Laboratory data

- YbP3O9 (R-3, hexagonal axes, Z = 24, diffraction): unit cell volume (measured) 4623 Å³, or 14.82 Å³ per atom
- Dy2Si3Rh (P63/mmc, Z = 4): unit cell volume (measured) 444.2 Å³, or 18.51 Å³ per atom